Crystal	Symmetry	Case	measured	Theory	Remark	Result
Cs2HfB2O6	R-3m, no. 166	-	-	r2SCAN+rVV10	-	n-type DOS effective mass 0.88 m_e; conduction band effective density of states Nc at room temperature 2.1e+19 cm^-3; energy separation between the two lowest conduction bands 0.57 eV; mh 1.9 m_e; hole density-of-states effective mass 3.6 m_e; effective density of states at the valence band edge at room temperature 1.7e+20 cm^-3
AlGaO3	R-3, no. 148	-	-	r2SCAN	-	ΔHf -2.68 eV atom⁻¹
Al4PAs2Sb	P-42m	-	-	SCAN	-	calculated VBM–CBM gap 0.93 eV
La2O2Te	I4/mmm	-	-	HSE06+D3	-	calculated minimum direct band gap 3.09 eV
C20H16Br2	P-1	at 3 GPa	-	HSE06+D3	-	calculated VBM–CBM gap 3.93 eV
Ca3WO6(10-1) (P2_1/c)/HgCdTe2(100) (P-4m2) [zincblende (110)] junction	-	-	-	r2SCAN+rVV10	-	ideal work of separation 0.56 J m-2; minimum interfacial distance 2.17 Å; interface dipole potential step ΔV -0.56 eV
EuNpN3	Imma	-	-	r2SCAN	-	reflectivity at 450 nm 36 %; reflectivity at 550 nm 36 %; reflectivity at 633 nm 34 %; reflectivity at 650 nm 34 %
Bi14O16(SeO4)5	C2	O vacancy, site 4c at 0.23 0.22 0.31, in equilibrium with the phases into which the crystal would decompose	-	r2SCAN with HSE06 band edges	further charges may be stable	formation energy for EF in the middle of the band gap 1.93 eV
MgCu3O4	Pmm2, no. 25	-	-	r2SCAN+U	-	ΔHf -1.33 eV atom⁻¹
BaIrInSn	R3m	-	-	r2SCAN	-	C11 117 GPa; C12 62.2 GPa; C13 41.7 GPa; C33 66.3 GPa; C44 27.3 GPa; C14 -3.8 GPa
AuGa2	Fm-3m	-	-	rVV10	-	ΔHf -0.21 eV atom⁻¹
ZnErCsSe3	Cmcm, no. 63	Mg_Er defect, at the allowed chemical potentials that minimize its formation energy	-	r2SCAN+rVV10 with HSE06 band edges	further charges may be stable	formation energy for EF in the middle of the band gap -0.34 eV
In2ZnF4	P2_1/m, no. 11	-	-	r2SCAN+rVV10	-	pressure derivative of the band gap -386 meV/GPa; calculated band gap volume deformation potential 7.52 eV; calculated logarithmic volume derivative of the minimum direct bandgap 6.32 eV; incompressibility K 19.5 GPa
Fe2Nb (11-20) surface	P6_222, no. 180	-	-	r2SCAN+rVV10	-	surface energy 2.57 J m-2
AsSeCl	P2_1/m, no. 11	-	-	HSE06+D3(BJ)	without LO-TO splitting	ω_max(Γ) 288 cm^-1
SrTa2O6 (strontium metatantalate)	Pnma, no. 62	(010) surface, terminated by a half layer of SrO2 over O, from the bulk band edges	-	HSE06	-	E_vac − E_CBM 2.45 eV
C15 HfCo2	Fd-3m	-	volume = 13.68 Å³/atom (diffraction)	rVV10	-	volume per atom 13.6 Å^3/atom
a-Ge35Sb31Se25S9	-	-	-	r2SCAN+rVV10	a learned potential made the glass	cv (harmonic, 100 K) 0.204 J g⁻¹ K⁻¹; cv (harmonic, 150 K) 0.243 J g⁻¹ K⁻¹; cv (harmonic, 200 K) 0.261 J g⁻¹ K⁻¹; cv (harmonic, 250 K) 0.271 J g⁻¹ K⁻¹; cv (harmonic, 300 K) 0.276 J g⁻¹ K⁻¹; cv (harmonic, 400 K) 0.282 J g⁻¹ K⁻¹
GaLa2Si2	Immm, no. 71	-	-	r2SCAN	-	number of electrons in occupied 5d states per La atom 2.2; centroid of the occupied La 5d PDOS (EF = 0) -1.91 eV; number of electrons in occupied 4f states per La atom 0.1; centroid of the occupied La 4f PDOS (EF = 0) -1.47 eV; number of electrons in occupied 4s states per Ga atom 1.2; centroid of the occupied Ga 4s PDOS (EF = 0) -5.89 eV
a-SiO0.82N0.79	-	-	-	r2SCAN+rVV10	a learned potential made the glass	mean Born effective charge (BEC) on nitrogen atoms -2.17 e; mean Born effective charge (BEC) on oxygen atoms -1.85 e; mean Born effective charge (BEC) on silicon atoms 3.22 e
LiHg2GaTe4	I-4	-	-	HSE06	-	calculated minimum direct band gap 1.27 eV; calculated band gap including spin-orbit coupling 0.97 eV
Al2Si4O12	P-1, no. 2	-	-	r2SCAN+rVV10	-	C44 28.3 GPa; C55 14.5 GPa; C66 76.0 GPa; C14 -2.0 GPa; C15 4.3 GPa; C16 6.6 GPa
In2BaTe2S2	Cccm, no. 66	T/K = 600	-	r2SCAN+rVV10	-	κL along a 1.0 W/(m·K); phonon thermal conductivity along b 0.58 W/(m·K); LTC along the c-axis 0.51 W/(m·K)
LaY5In3	P63/mcm	-	-	r2SCAN	-	bulk elastic modulus 53 GPa